At the r2SCAN+rVV10 level, LiBeP in P4/nmm shows a V/N of 13 Å³/atom. Measurements on LiBeP (P4/nmm) find a volume of 13.15 Å³/atom (diffraction).

At the r²SCAN level, AlTaO$_4$ (aluminum tantalate) in Pnc2, No. 30 shows a V/N of 10 Å³/atom. In the lab, AlTaO4 (C2/m) shows a volume of 11.73 Å³/atom (diffraction).

At the PET-OMat-S (machine-learned potential) level, SnCu2Sb in P-6m2 shows an elastic stiffness coefficient c$_{44}$ of 33.06 GPa, a Hill-averaged Poisson ratio of 0.346, a polycrystalline longitudinal elastic wave velocity v$_l$ of 3.724 km/s, a S-wave velocity of the polycrystalline material of 1.807 km/s and an elastic Debye temperature θ$_D$ of 224.7 K.

At the r²SCAN level, Ba2HgTl3 in P3m1 shows a ρ of 8.76 g/cc, a formation energy with respect to competing phases of 21 meV per atom, an atomisation energy per atom of 2.31 eV atom⁻¹ and a density of states at the Fermi level of 0.75 per eV per atom.

At the the Wannier-Mott model (on r2SCAN's masses and permittivity) level, Al$_2$S$_2$Se in I4$_1$md, No. 109 shows a Wannier-Mott exciton radius of 9.5 Å and an exciton binding energy E$_b$ (Wannier–Mott model) of 0.166 eV.

At the r2SCAN+U+rVV10 level, K2Co3O6 in P1 shows a ΔE$_f$ of -1.2 eV atom⁻¹.

At the GGA-PBEsol level, A15 GeV$_3$ (remark: without LO-TO splitting) shows a highest phonon wavenumber at q = 0 (without LO–TO splitting) of 278 1/cm.

According to BLYP, CaZn2P2 in P-3m1 has a computed minimum direct band gap of 0.877 eV.